DFT results

| Crystal | Symmetry | Case | experiment | Theory | Remark | Highest zone-center phonon [cm-1] |
|---|---|---|---|---|---|---|
| orthorhombic VTaO<sub>4</sub> | Cmmm, #65 | - | - | r²SCAN+U | without LO-TO splitting | 818 |
| eta-Ti3N2 | R-3m | at 20 GPa | - | MACE-MPA-0 (machine-learned potential) | without LO-TO splitting | 609 |
| tetragonal PbSrBa | P4/nmm, #129 | - | - | N12 | without LO-TO splitting | 128 |
| orthorhombic Ni<sub>4</sub>Ti<sub>2</sub>HfSb<sub>4</sub> | Ama2, #40 | - | - | PET-OMat-S (machine-learned potential) | without LO-TO splitting | 262 |
| BaPdF6 | R-3m | - | - | DFT-r2SCAN | has imaginary modes; without LO-TO splitting | 578 |
| BaSO4 | Cmcm | - | BaSO4 (Pnma): highest zone-centre phonon = 1167 cm⁻¹ (Raman) | DFT-r2SCAN | without LO-TO splitting | 1122 |
| cubic In<sub>2</sub>Au | Fm-3m, #225 | - | - | HISS | without LO-TO splitting | 123 |
| triclinic WScLu<sub>5</sub>O<sub>12</sub> | P1, #1 | - | - | DFT-PBEsol | without LO-TO splitting | 799 |
| orthorhombic CoHoC<sub>2</sub> | Amm2, #38 | - | - | DFT-r2SCAN | without LO-TO splitting | 1327 |
| monoclinic GaCaH<sub>5</sub> | P2<sub>1</sub>, #4 | - | - | DFT-PBEsol | without LO-TO splitting | 1902 |
| orthorhombic CuNiYLa | Amm2, #38 | - | - | PET-OMat-S (machine-learned potential) | without LO-TO splitting | 159 |
| cubic InNiNb | F-43m, #216 | - | - | DFT-r2SCAN | without LO-TO splitting | 244 |